When WTcCl7 in C2/m, No. 12 is calculated with r2SCAN+U, the mean atomic volume is 26 Å^3/atom.
We ran DFT-PBEsol on Pd2CuIn in I4/mmm, No. 139 and found that its mean atomic volume is 15 Å^3/atom.
Measurements on Li2S (Fm-3m) find a volume of 15.62 Å³/atom (diffraction). We ran PET-OMat-S (machine-learned potential) on antifluorite Li2S and found that its mean atomic volume is 15 Å^3/atom.
When LuHS in P-6m2, No. 187 is calculated with r2SCAN+D4, the mean atomic volume is 14 Å^3/atom.
We ran DFT-r2SCAN on KZnBi2 in I4/mmm and found that its mean atomic volume is 33 Å^3/atom.
When CaPtSi in P-6m2, No. 187 is calculated with DFT-PBEsol, the mean atomic volume is 21 Å^3/atom.
When Al3PAs2 in P3m1, No. 156 (biaxial ε∥ = -1%, (10-10) plane) is calculated with GFN1-xTB (tight binding), the mean atomic volume is 21 Å^3/atom.
When ordered Sc0.5Al0.5N in R-3m, No. 166 is calculated with DFT-PBEsol, the mean atomic volume is 10 Å^3/atom.
In experiments on CsH (Fm-3m), the volume is 32.40 Å³/atom (diffraction). We ran DFT-r2SCAN on rocksalt CsH and found that its mean atomic volume is 32 Å^3/atom.
When Y3CI3 in P21/m, No. 11 is calculated with r2SCAN+rVV10, the mean atomic volume is 28 Å^3/atom.
When In2P2S6 in R3 is calculated with r2SCAN+rVV10, the mean atomic volume is 24 Å^3/atom.
Measurements on MgSiO3 (P21/c) find a volume of 10.61 Å³/atom (diffraction). We ran DFT-r2SCAN on clinoenstatite (MgSiO3) in P21/c and found that its mean atomic volume is 10 Å^3/atom.
When Cs2MnCl6 in Fm-3m, No. 225 is calculated with DFT-PBE, the mean atomic volume is 32 Å^3/atom.
When ordered Ge2.5Si0.5N4 in I-4, No. 82 (biaxial ε∥ = -1.5%, (100) plane) is calculated with DFT-PBEsol, the mean atomic volume is 11 Å^3/atom.
We ran SevenNet-0 (machine-learned potential) on Hf2TiC3 in P-3m1 and found that its mean atomic volume is 12 Å^3/atom.
We ran vdW-DF-cx on ThAl2C2 in P-3m1, No. 164 and found that its mean atomic volume is 14 Å^3/atom.
When Sc2MgAu4Ga2 in Amm2 is calculated with DFT-r2SCAN, the mean atomic volume is 18 Å^3/atom.
When LiIrSb in P4/nmm, No. 129 is calculated with DFT-r2SCAN, the mean atomic volume is 18 Å^3/atom.
When ordered Cd0.5Hg0.5Se0.5Te0.5 in P3m1, No. 156 is calculated with Stillinger-Weber (force field), the mean atomic volume is 31 Å^3/atom.
Measurements on GaAs (F-43m) find a volume of 22.59 Å³/atom (diffraction). We ran PET-OMat-S+D3(BJ) (machine-learned potential) on GaAs and found that its mean atomic volume is 23 Å^3/atom.
When TaNbCN in Pmm2 is calculated with DFT-PBE, the mean atomic volume is 11 Å^3/atom.
We ran DFT-r2SCAN on Zr2FeOs3 in P63/mmc, No. 194 and found that its mean atomic volume is 16 Å^3/atom.
In the lab, unstrained ZrRu (Pm-3m) shows a volume of 17.16 Å³/atom (diffraction). We ran PET-MAD-S 1.6 (machine-learned potential) on B2 ZrRu in Pm-3m (+3% biaxial strain in the (001) plane) and found that its mean atomic volume is 18 Å^3/atom.
When cementite-type Cr3C is calculated with DFT-r2SCAN, the mean atomic volume is 10 Å^3/atom.